Crystal & Symmetry & System & Theory & Remark & Result & observed \\
\hline
MgS–CdS heterointerface (substrate: CdS(001)) & - & - & HSE06 with spin–orbit coupling & - & barrier height for electrons going from MgS to CdS -1.47 eV; barrier height for holes going from MgS to CdS -0.721 eV; computed band gap of MgS 4.30 eV; computed band gap of CdS 2.11 eV & - \\
tetragonal intermetallic SrMgAgSn$_{2}$ & I$\bar{4}$m2, tetragonal & - & DFT (PBEsol) & - & lowest optical-branch frequency at the BZ center (negative for an imaginary mode) 38.74 cm⁻¹ & - \\
tetragonal intermetallic Sc$_{2}$Pd$_{2}$In & P4/mbm, tetragonal & (110) surface plane, terminated by 2 In over Sc & DFT (r2SCAN) & - & vacuum work function 4.37 eV & - \\
triclinic molybdenum sulfide (Mo$_{3}$S$_{4}$) & P$\bar{1}$, triclinic & (010) surface plane, terminated by S over 2 Mo and S & DFT (r2SCAN) & - & vacuum work function 5.02 eV & - \\
tetragonal Sr$_{3}$Co$_{2}$O$_{4}$Cl$_{2}$ & I4/mmm, tetragonal & (101) surface plane, 3.8 Å film & MACE-MPA-0 (machine-learned potential) & - & surface formation energy 0.64 J/m2 & - \\
tetragonal ruthenium tantalum silicide (Ru$_{2}$TaSi) & I4/mmm, tetragonal & - & DFT (r2SCAN) & - & volume-normalised absorption cross-section of a small spherical particle in water over 400–700 nm 4.9 μm²/μm³; volume-normalised absorption cross-section of a small spherical particle in water over 700–1350 nm 3.8 μm²/μm³ & - \\
monoclinic thallium protactinium fluoride (Tl$_{2}$PaF$_{7}$) & C2/c, monoclinic & - & DFT (r2SCAN) & - & thallium 6s occupation number per atom 1.9; mean energy of the filled thallium 6s states measured from the valence band edge -1.38 eV; thallium 6p occupation number per atom 0.4; mean energy of the filled thallium 6p states measured from the valence band edge -3.04 eV; protactinium 6d occupation number per atom 1.3; mean energy of the filled protactinium 6d states measured from the valence band edge -4.07 eV & - \\
tetragonal intermetallic AuCu$_{2}$Li & I$\bar{4}$m2, tetragonal & +2.4% biaxial strain in the (110) plane & optB88-vdW & - & electronic density of states near the Fermi level (within about 0.2 eV) 0.271 states/eV per atom; ⟨v$_{F}$⟩ 9.728 10⁵ m/s; energy difference ΔE with respect to the unstrained lattice 7.469 meV/atom; mean in-plane normal stress in the tension-positive convention 3.718 GPa & - \\
rhombohedral intermetallic Ti$_{3}$Ta$_{7}$V$_{2}$Cr$_{18}$ & R3m, rhombohedral & - & DFT (r2SCAN) & - & E$_{form}$ 0.02 eV per atom & - \\
monoclinic Na$_{3}$Nd(BO$_{3}$)$_{2}$ & P2$_{1}$/c, monoclinic & - & DFT (r2SCAN) & - & highest polar LO phonon frequency 1399 cm⁻¹ & - \\
Ge2TeS & P21/m & (001) surface, ending in S over Ge, from the bulk band edges & DFT (r2SCAN) & - & E$_{vac}$ − E$_{CBM}$ 4.22 eV & - \\
C19H15NO2S & P-1 & - & r²SCAN+rVV10 & - & size of the S NMR quadrupolar coupling C$_{Q}$ 9.55 MHz; highest-frequency S NQR line 4.79 MHz & - \\
IrF3 & C2/m & - & r²SCAN+rVV10 & - & ΔE$_{hull}$ 102 meV/atom; E$_{coh}$ per atom 4.01 eV per atom; D$_{calc}$ 7.78 g/cm^3; SOC-corrected formation energy -1.472 eV per atom & Ir2F6 (R-3c): formation enthalpy -1013 kJ/mol (0 K) \\
monoclinic thorium titanium oxide (ThTi$_{2}$O$_{6}$) & C2/c, monoclinic & - & DFT (r2SCAN) & - & Th RMS displacement per axis at 298 K 0.066 Å; Ti RMS displacement per axis at 298 K 0.069 Å; O RMS displacement per axis at 298 K 0.080 Å & - \\
beta-Ca2SiO4 & P21/c & holes & HSE06 with spin–orbit coupling & The holes are so heavy that they may hop rather than move in bands, which the calculation assumes & (PF/τ)_max (300 K) 7.9 ×10¹⁰ W/(m K² s); (PF/τ)_max (600 K) 7.8 ×10¹⁰ W/(m K² s); (PF/τ)_max (900 K) 8.2 ×10¹⁰ W/(m K² s) & - \\
orthorhombic lanthanum nickel oxide (LaNiO$_{3}$) & Imma, orthorhombic & +2.25% shear strain between [010] and [001] & PET-MAD-S 1.6 (machine-learned potential) & without LO-TO splitting & highest optical phonon frequency at Γ 597 cm⁻¹ & - \\
tetragonal strontium platinum oxide (Sr$_{2}$PtO$_{4}$) & I4$_{1}$/acd, tetragonal & - & DFT (r2SCAN) & - & C$_{11}$ 198 GPa; C$_{12}$ 127 GPa; C$_{13}$ 79.3 GPa; C$_{33}$ 253 GPa; C$_{44}$ 5.8 GPa; C$_{66}$ 96.0 GPa & - \\
cubic ordered Hg$_{0.125}$Cd$_{0.875}$Te & F$\bar{4}$3m, cubic & Li atom occupying a Cd lattice site (Li$_{\mathrm{Cd}}$), site 24g at 0.0 0.25 0.25, in the growth that favours it most & r²SCAN+rVV10 with HSE06 band edges & - & formation energy at the VBM for charge state +1 0.89 eV; formation energy at the VBM for charge state 0 0.83 eV; formation energy at the VBM for charge state -1 0.89 eV & - \\
O2F & Cm & - & r²SCAN+rVV10 shifted to the HSE06 gap & - & n(0) 1.72; ε$_{∞}$ 2.96; refractive index at 589 nm 1.78; double refraction at long wavelengths 0.877; birefringence at 589 nm 0.982; direct optical absorption onset E$_{onset}$ at 1 μm⁻¹ 4.32 eV & - \\
Rb2SrMn4P4 & I4/mmm & - & hybrid DFT (HSE06) & - & computed min. direct gap 1.48 eV & - \\
Ta3Al & Cmcm & (010) surface & DFT-LDA & - & surface formation energy 2.43 J/m2 & - \\
Hf2RuPd & P4/mmm & - & DFT (r2SCAN) & - & cell volume per atom 17.5 Å3/atom & - \\
melt-quenched amorphous GeTeS (atomic ratio Ge:Te:S = 38:24:38) & - & - & r²SCAN+rVV10 & a learned potential made the glass; this method failed its lab check; its conductivities tend to be low & Allen-Feldman thermal conductivity at 100 K 0.145 W m-1 K-1; Allen-Feldman thermal conductivity at 150 K 0.156 W m-1 K-1; Allen-Feldman thermal conductivity at 200 K 0.162 W m-1 K-1; Allen-Feldman thermal conductivity at 250 K 0.165 W m-1 K-1; Allen-Feldman thermal conductivity at 400 K 0.168 W m-1 K-1; Allen-Feldman thermal conductivity at 500 K 0.169 W m-1 K-1 & - \\
tetragonal TaSi$_{2}$C$_{3}$ & I$\bar{4}$m2, tetragonal & - & DFT (PBEsol) & without LO-TO splitting & highest optical phonon frequency at Γ 788 cm⁻¹ & - \\
Tl4Nb2O7 & P-3m1 & - & hybrid DFT (HSE06) & - & computed min. direct gap 3.50 eV; computed E$_{g}$ (with SOC) 2.95 eV; computed minimum vertical band gap in the presence of SOC 3.42 eV & - \\
monoclinic intermetallic AgAu$_{4}$Ga$_{2}$ & C2/m, monoclinic & - & DFT (r2SCAN) & - & unscreened intraband plasma energy 5.84 eV; smallest principal value of unscreened ħω_p 5.12 eV; −Re(ε)/Im(ε) at a wavelength of 633 nm 0.62; α$_{s}$ (opaque sample) 29 %; visible transmittance T$_{vis}$ at a film thickness of 10 nm 20 %; hyperbolic bandwidth 0.00 eV & - \\
NiAgBi4 & P4/mmm & - & DFT (PBEsol) & - & lowest optical-branch frequency at the BZ center (negative for an imaginary mode) 42.62 cm⁻¹ & - \\
orthorhombic intermetallic Ta$_{2}$PdPt & Cmmm, orthorhombic & - & DFT (r2SCAN) & - & V$_{zz}$ at the Ta nucleus 7.26 ×10²¹ V/m²; size of the Ta NMR quadrupolar coupling C$_{Q}$ 557 MHz; highest-frequency Ta NQR line 118 MHz; V$_{zz}$ at the Pd nucleus -4.82 ×10²¹ V/m² & - \\
orthorhombic lithium calcium nitride (LiCaN) & Pnma, orthorhombic & electron transport & r²SCAN with spin–orbit coupling & - & S at carrier concentration 1e+18 cm⁻³ and T = 300 K -349 uV/K; S at carrier concentration 1e+19 cm⁻³ and T = 300 K -165 uV/K; S at carrier concentration 1e+20 cm⁻³ and T = 300 K -47 uV/K & - \\
monoclinic CeCoOSe$_{2}$ & C2/m, monoclinic & - & DFT (r2SCAN) & - & magnetic moment per atom 0.00 μB per atom & - \\
tetragonal scandium iron iridium boride (Sc$_{2}$FeIr$_{5}$B$_{2}$) & P4/mbm, tetragonal & - & DFT (r2SCAN) & - & size of the B NMR quadrupolar coupling C$_{Q}$ 0.290 MHz; highest-frequency B NQR line 0.148 MHz & - \\
cubic iron hydride (FeH$_{3}$) & Pm$\bar{3}$m, cubic & - & DFT (r2SCAN) & - & maximum integrated spin magnetization within an atomic sphere 2.04 Bohr magnetons & - \\